First-principles data

- Sb6S2Se2Te5 (C2/m, no. 12), As(Se) center, with 25% arsenic: mBJ calculated largest gap near E_F 0.537 eV, calculated energy of the lowest unoccupied state relative to the highest occupied state 0.000 eV
- AgCoF4 (P2/m, no. 10), Rh(Co) center, sublattice concentration 1/4: HISS (remark: doubtful) calculated largest gap near E_F 2.254 eV
- Ca2GeO4 (Fddd, no. 70), Sn(Ge) center, sublattice concentration 1/4: r2SCAN+D3(BJ) calculated largest gap near E_F 3.851 eV, calculated energy of the lowest unoccupied state relative to the highest occupied state 3.851 eV
- CdZn4Se2Te3 (Cm, no. 8), Sb(Te) center (site 1 of 3), with 8.33% antimony: hybrid DFT (HSE06) calculated largest gap near E_F 1.342 eV, calculated energy of the lowest unoccupied state relative to the highest occupied state 0.000 eV
- ZrSe2 (P63mc, no. 186), Te(Se) center (site 2 of 2), sublattice concentration 1/16: HSE06+D3(BJ) calculated largest gap near E_F 0.649 eV, calculated energy of the lowest unoccupied state relative to the highest occupied state 0.649 eV [experiment: undoped ZrSe2 (1T, P-3m1): band gap = 1.1 eV]
- scheelite CaWO4, Pb(Ca) center, with 12.5% lead: DFT (LDA) calculated largest gap near E_F 3.799 eV, calculated energy of the lowest unoccupied state relative to the highest occupied state 3.799 eV
- BeCu2SiTe4 (I-42m, no. 121): MS-B86bl calculated largest gap near E_F 0.299 eV, calculated energy of the lowest unoccupied state relative to the highest occupied state 0.299 eV
- HfSn2S3Se3, atomically thin sheet: hybrid DFT (HSE06) calculated largest gap near E_F 1.267 eV, calculated energy of the lowest unoccupied state relative to the highest occupied state 1.267 eV
- In2GaAlAs4 (P-4m2, no. 115), P(As) center (next to 2 Ga and 2 In), sublattice concentration 1/16: DFT (PBEsol) calculated largest gap near E_F 0.283 eV, calculated energy of the lowest unoccupied state relative to the highest occupied state 0.283 eV
- Cd4ZnSTe4 (Cm): hybrid DFT (HSE06) calculated largest gap near E_F 1.470 eV, calculated energy of the lowest unoccupied state relative to the highest occupied state 1.470 eV
- ScGe2TaO8 (I-4m2, no. 119): hybrid DFT (HSE06) calculated largest gap near E_F 5.600 eV, calculated energy of the lowest unoccupied state relative to the highest occupied state 5.600 eV
- Rb3MgH5 (I4/mcm, no. 140), Zn(Mg) center, sublattice concentration 1/4: hybrid DFT (HSE06) calculated largest gap near E_F 4.095 eV, calculated energy of the lowest unoccupied state relative to the highest occupied state 4.095 eV
- YAgSSe (Cmm2, no. 35), neutral V(Y) center (next to 4 S and 2 Se), 32 atoms/cell: optB88-vdW calculated largest gap near E_F 0.732 eV, calculated energy of the lowest unoccupied state relative to the highest occupied state 0.000 eV
- Al6PAs4Sb (Pm, no. 6): hybrid DFT (HSE06) calculated largest gap near E_F 1.484 eV, calculated energy of the lowest unoccupied state relative to the highest occupied state 1.484 eV
- LaScNiS3 (P21/m, no. 11), neutral V(S) center (6-fold site), 24 atoms/cell: PBE0 (remark: doubtful) calculated largest gap near E_F 0.593 eV, calculated energy of the lowest unoccupied state relative to the highest occupied state 0.593 eV
- NaZnSeH (R-3m): DD-RSH-CAM calculated largest gap near E_F 4.207 eV, calculated energy of the lowest unoccupied state relative to the highest occupied state 4.207 eV
- GeSi8C (Cm, no. 8): hybrid DFT (HSE06) calculated largest gap near E_F 0.356 eV, calculated energy of the lowest unoccupied state relative to the highest occupied state 0.356 eV
- Ba3In2O6 (I4/mmm), Sr substituting for Ba (22-fold site), 1 in 9: r2SCAN+D3(BJ) calculated largest gap near E_F 1.368 eV, calculated energy of the lowest unoccupied state relative to the highest occupied state 1.368 eV [experiment: undoped Ba3In2O6 (tetragonal, I4/mmm): band gap = 2.8 eV (powder)]
- HgMgTe2 (R3m, no. 160): HSE06@PBE calculated largest gap near E_F 1.052 eV, calculated energy of the lowest unoccupied state relative to the highest occupied state 1.052 eV
- KTlI2 (R-3m, no. 166), Pb(Tl) center, sublattice concentration 1/7: HSEsol calculated largest gap near E_F 2.656 eV, calculated energy of the lowest unoccupied state relative to the highest occupied state 0.719 eV, total spin moment m_s of the cell 1 μ_B, largest local spin magnetic moment μ_spin 0.264 μ_B
- FrK3Cl4 (Cmmm, no. 65): TASK calculated largest gap near E_F 8.227 eV, calculated energy of the lowest unoccupied state relative to the highest occupied state 8.227 eV
- CdAt2 (R-3m): r2SCAN+D3(BJ) calculated largest gap near E_F 1.855 eV, calculated energy of the lowest unoccupied state relative to the highest occupied state 1.855 eV
- Bi2S2Te (R3m, no. 160), Ti(Bi) center (next to 3 S and 3 Te), sublattice concentration 1/14: DD-r2SCANH (remark: doubtful: the k-mesh, or the interpolation on it, may be too coarse) calculated largest gap near E_F 0.839 eV, total spin moment m_s of the cell 1 μ_B, largest local spin magnetic moment μ_spin 0.355 μ_B